Experimental results

Task: give the experimental result for TaRu (P4/mmm, Z = 1, diffraction).
Answer: conventional cell volume 31.59 Å³, or 15.79 Å³ per atom

Task: give the experimental result for Ag2NiGaF7 (Imma, Z = 4, powder).
Answer: conventional cell volume 570.5 Å³, or 12.97 Å³ per atom

Q: What conventional cell volume has been measured for Ce2SiS5 (P21/c, Z = 4, diffraction)?
A: 727 Å³, or 22.72 Å³ per atom.

Task: give the experimental result for Ba3AlF9 (Pnma, 52 atoms per cell, diffraction).
Answer: conventional cell volume 833.6 Å³, or 16.03 Å³ per atom

Q: What conventional cell volume has been measured for Sr3ZnRhO6 (R-3c, hexagonal axes, Z = 6, diffraction)?
A: 890 Å³, or 13.48 Å³ per atom.

Q: What conventional cell volume has been measured for Mo3Os (β-W type, Pm-3n, 8 atoms per cell, at 25 at.% Os)?
A: 122.7 Å³, or 15.34 Å³ per atom.

Task: give the experimental result for As3Pb5ClO9 (P63, 36 atoms per cell, diffraction).
Answer: conventional cell volume 640.6 Å³, or 17.80 Å³ per atom

Q: What conventional cell volume has been measured for ScZn2 (P63/mmc, 12 atoms per cell, single crystal, single-crystal diffraction)?
A: 202.4 Å³, or 16.87 Å³ per atom.